Calculated properties

r2SCAN meta-GGA predicts that Cu2CdSiSe4 in I-42m has a Vzz(Cu) of -0.57 ×10²¹ V/m², a Cu quadrupolar asymmetry parameter ηQ of 0.00, an absolute value of the nuclear quadrupole coupling constant of copper of 3.01 MHz, a Cu NQR frequency ν_NQR (highest line) of 1.51 MHz, a Vzz(Cd) of 6.36 ×10²¹ V/m² and a Cd quadrupolar asymmetry parameter ηQ of 0.00.
r2SCAN meta-GGA gives LuTeO₃Br in Pnma, No. 62 a Vzz(Br) of 8.66 ×10²¹ V/m², a Br quadrupolar asymmetry parameter ηQ of 0.20, an absolute value of the nuclear quadrupole coupling constant of bromine of 64.6 MHz and a Br NQR frequency ν_NQR (highest line) of 32.5 MHz.
r²SCAN shifted to the HSE06 gap predicts that NaNpP2O7 in C2 has an energy at which direct absorption first reaches 1 per micrometre of 3.50 eV, a computed excess of the optical onset over the energy gap of 0.25 eV, an energy at which direct absorption first reaches 10 per micrometre of 4.88 eV, an α_direct at λ = 589 nm of 0.00 per μm and a limiting efficiency of a 0.5-micrometre-thick solar cell based on the direct absorption spectrum of 1.3 %.
DFT (PBEsol) predicts that Ba4SSe3 in Cmmm (-1.2% biaxial strain in the (100) plane) has a low-frequency dielectric constant of 14.
r2SCAN meta-GGA gives the (112) surface of Ag2HgGeS4 in I-42m (ending in 3 S over Ag2HgGe, from the bulk band edges) an E_vac − E_VBM of 6.0 eV.
Measurements on unstrained WN2 (R-3m) find a volume of 13.18 Å³/atom (diffraction). r2SCAN meta-GGA predicts that WN2 in P-6m2 (+1.2% biaxial strain in the (10-10) plane) has an atomic volume of 10 Å³ per atom.
r²SCAN+U predicts that CuU3O10 in P-1 has a magnitude of the Cu spin magnetic moment with spin-orbit coupling of 0.72 μB.
r²SCAN with spin-orbit coupling predicts that Cs₃As in P6₃cm, No. 185 (on the r2SCAN+rVV10 structure) has a computed E_gap of 0.4 eV.